Computed values

Ba4Nb14O23 [Cmmm], V_Nb^{0}, 4j site at (0, 0.1, 0.5), Nb-rich conditions
functional: r²SCAN
formation energy of the unrelaxed defect: 3.34 eV
Δμ_tot: 0.0 μB

MnSb [Pmma]
functional: r²SCAN
enthalpy of formation: -0.10 eV/atom
observed: MnSb (hexagonal, P63/mmc): formation enthalpy -27.2 kJ/mol (298 K)

MnRu3Al2 [Cmmm]
functional: r²SCAN
density of states at the Fermi energy: 0.51 per eV per atom

K5HBr4 [I4/mmm]
functional: r2SCAN+rVV10
valence-band separation Ev1 − Ev2: 1.70 eV

rhombohedral chromium(III) chloride [R-3]
functional: rev-vdW-DF2
mean atomic volume: 21.8 Å³ per atom
observed: CrCl3 (P3212): volume 22.60 Å³/atom (diffraction)

IrTe6Cl3 [R-3c]
functional: HSE06+D3
enthalpy of formation: -0.43 eV/atom

Sc2Co3Cu [R-3m]
functional: r²SCAN
CIELAB lightness L*: 80
CIELAB a*: 1
b*: 3
chroma in the CIE L*a*b* colour space: 3

hexagonal tungsten disilicide
functional: r²SCAN
enthalpy of formation: -0.24 eV/atom
observed: WSi2 (C11 tetragonal, I4/mmm): formation enthalpy -22 kcal/mol

CuCoPtS4 [Imma]
functional: r²SCAN
electron effective mass along the b axis: 0.47 m₀
me* along a: 0.58 m₀
electron effective mass me* along the c direction: 0.79 m₀

NbAgIn2 [P4/mmm]
functional: r²SCAN
electric field gradient Vzz at In: 15.3 ×10²¹ V/m²
electric field gradient asymmetry η at the indium nucleus: 0.32
In NQCC (absolute value): 285 MHz
highest NQR transition frequency for In: 47.1 MHz

KNi3AlSi3O10(OH)2 [P1]
functional: r2SCAN+U
CBM effective mass: 0.52 m₀

Ca3ZnO4 [Cmmm], hole-type charge carriers
functional: HSE06+SOC
Seebeck coefficient at 300 K and a carrier concentration of 1e+18 cm⁻³: 695 μV/K
Seebeck coefficient at 300 K and a carrier concentration of 1e+19 cm⁻³: 498 μV/K
Seebeck coefficient at 300 K and a carrier concentration of 1e+20 cm⁻³: 304 μV/K
Seebeck coefficient at 300 K and a carrier concentration of 1e+21 cm⁻³: 149 μV/K

MgNi6Al5 [Immm]
functional: r²SCAN
electric field gradient Vzz at Mg: -0.07 ×10²¹ V/m²
electric field gradient asymmetry η at the magnesium nucleus: 0.67
Mg NQCC (absolute value): 0.344 MHz
highest NQR transition frequency for Mg: 0.096 MHz

AgPdIn2Bi2 [F222]
functional: GGA-PBEsol
N(E) within ~0.2 eV of EF: 0.415 states/eV per atom

Cu2ZnIrO6 [P1]
functional: r2SCAN+U
ΔE_hull: 78 meV/atom
mass density: 7.45 g cm⁻³
spin-orbit-corrected formation energy per atom: -0.928 eV/atom

Ca6Au5 [Immm]
functional: r²SCAN
real permittivity ε′ at 633 nm: -9.5
ε″(633 nm): 3.4